Simulation summary

arsenopyrite (iron sulfarsenide) | r²SCAN | mass per unit volume 6.34 g cm⁻³ | energy above the convex hull of competing phases 5 meV per atom | cohesive energy 3.86 eV/atom; vs experiment: density = 6.1 g/cm³ (arsenopyrite, 298 K)
B20 cobalt monosilicide | GGA-PBEsol | lowest zone-center optical phonon frequency (negative if imaginary) 202.7 1/cm
BaGaHSn (P3m1, no. 156), fixed SrGaSnH cell | GGA-PBEsol | average distance from each atom to its closest neighbor 2.163 Å | average of the 3 shortest interatomic distances from the Ba site 2.583 Å
hexagonal gallium(II) telluride, isolated sheet, 4-layer | PBE+D3(BJ) | energy of cleavage 0.3 J/m^2
Sc2SnB2 (P-6m2), no spin | GGA-PBE | mass per unit volume 5.06 g cm⁻³ | cohesive energy 5.50 eV/atom | density of states at the Fermi energy 0.66 per eV per atom
ClO₂Pa (Cmcm, no. 63) | r2SCAN+rVV10 | volume per atom 15 Å³/atom
GeAsH (R3m) | GGA-PBEsol | magnetic moment 0.0 μ_B/atom
rock salt titanium monoboride | optB88-vdW | elastic stiffness c44 46.23 GPa | Poisson's ratio (Hill) 0.296 | longitudinal acoustic velocity (polycrystalline average) 8.213 km s⁻¹ | aggregate shear-wave velocity VS 4.417 km s⁻¹ | θD from elastic constants 647.4 K; vs experiment: TiB (Pnma): Debye temperature = 662 K (calorimetric, traces of TiB2, low-temperature specific heat)
GeSe₄SnSr (Cc, no. 9) | r2SCAN+rVV10 | volume per atom 28 Å³/atom
Gd₃IO₄ (I-4m2, no. 119) | r²SCAN (remark: the magnetic order is undecided) | magnetic moment 0.9 μ_B/atom
NaH (P63/mmc) | rev-vdW-DF2 | magnetic moment 0.0 μ_B/atom
Mn2O3 (C2/c) | r²SCAN | maximum on-site magnetic moment 3.22 Bohr magnetons | saturation magnetization 0.00 T | energy change from FM to the most stable non-FM ordering -65 meV per magnetic atom; vs experiment: Mn2O3 (Pbca): ordered moment = 4.2 μB (for Mn, 2 K, neutron powder diffraction)
HfMoTe₄ (Pmn2₁, no. 31) | PBE+D3(BJ) | D(E) averaged from about 0.4 eV below to about 0.4 eV above EF 0.532 states/eV per atom
NiPd3Te4 (I-42m) | r2SCAN+rVV10 | volume per atom 22 Å³/atom
BN (F-43m) | GGA-PBEsol | volume per atom 6 Å³/atom; vs experiment: volume = 5.91 Å³/atom (diffraction)
As₄Bi₃O₁₆Y (P1, no. 1) | r²SCAN | theoretical energy band gap 4.3 eV
BaO₆PbZr₂ (Amm2, no. 38), biaxial ε∥ = +2.4%, (001) plane | GGA-PBEsol | theoretical lowest direct band-gap energy E_dir 3.189 eV
hcp yttrium, biaxial ε∥ = +1.5%, (0001) plane | GGA-PBEsol | in-plane ρ0 × λ (⊥ c) 14.90 10⁻¹⁶ Ω m² | c-axis resistivity scaling figure of merit (ρ0λ) 6.168 10⁻¹⁶ Ω m² | strain energy Es 3.620 meV per atom | mean in-plane stress σ∥ (positive = tensile) 1.266 GPa
AlIn₃Sb₄ (Pm, no. 6), uniaxial [100] strain of -2% | GGA-PBE | unit-cell parameter a 7.820 Å | lattice constant b 4.643 Å | unit-cell edge length c 15.22 Å | mass per unit volume 5.160 g cm⁻³ | average distance from each atom to its closest neighbor 2.784 Å | shortest bond length from Al to its first coordination sphere 2.694 Å
Br₂Cs₂I₄Te (I4/mmm, no. 139) | r2SCAN+rVV10, harmonic | r2SCAN frequency of the lowest optical mode at Γ (negative values denote imaginary frequencies) -11 1/cm | max. phonon frequency at q = 0 (r2SCAN, without NAC) 182 1/cm | lowest cell-doubling phonon frequency (r2SCAN, negative if imaginary) 18 1/cm | r2SCAN most negative phonon frequency (0 if no imaginary modes) -11 1/cm | maximum phonon frequency (r2SCAN) 208 1/cm
GaN₄TaZn₂ (I-42m, no. 121) | r²SCAN | average sound velocity vm 3.48 km s⁻¹ | maximum speed of sound in any direction 6.43 km s⁻¹ | speed of the slowest acoustic mode in its slowest direction 2.50 km s⁻¹ | longitudinal acoustic impedance of the polycrystalline aggregate 45.1 MRayl | Cahill–Watson–Pohl κL,min at T = 300 K 1.10 W/m-K
VRuRhZn (P4/nmm) | r²SCAN | E_f -0.5 eV/atom
AlAs₃Ga₂ (I-4m2, no. 119) | revPBE+D3(BJ) | electron effective mass m* 0.06 m_e
Ba₂K₂O₁₀Ta₃ (I4/mmm, no. 139) | r²SCAN | mass per unit volume 7.31 g cm⁻³ | cohesive energy 6.42 eV/atom | density of states at the Fermi energy 0.23 per eV per atom
TiPt3 (I4/mmm), neutral Ti vacancy, Ti-rich | r²SCAN | formation energy 4.9 eV
SeSiZn₃ (P3m1, no. 156), isolated sheet, layer number N = 1 | rev-vdW-DF2 | energy of cleavage 0.4 J/m^2
HSeY (P-6m2, no. 187) | r2SCAN+D4 | theoretical energy band gap 2.1 eV
BiLiO₂ (Ibam, no. 72) | r2SCAN+D4, averaged at 300 K | mean hole effective mass mh* 1.09 m_e
CoNiGe2 (P4/mmm) | r²SCAN | E_f 0.1 eV/atom
La2Cu2I (P-6m2) | PBEsol with the coupling to phonons | electronic specific heat coefficient γ 13.47 mJ/(mol K²)
CuGaSe₄Zn₂ (I-4, no. 82) | HSE | theoretical direct band gap 1.74 eV
Ti2CGe MAX phase (P63/mmc), -1.5% uniaxial strain along [0001] | GGA-PBEsol | unit-cell parameter a 3.066 Å | unit-cell edge length c 12.69 Å | mass per unit volume 5.799 g cm⁻³ | average distance from each atom to its closest neighbor 2.252 Å | shortest bond length from Ti to its first coordination sphere 2.104 Å | longest center-to-vertex distance in the Ti coordination polyhedron 2.104 Å; vs experiment: unstrained Ti2CGe (MAX phase, P63/mmc): a = 3.07, c = 12.93 Å; unstrained Ti2CGe (P63/mmc): density = 5.68 g/cm³ (theoretical density from lattice parameters)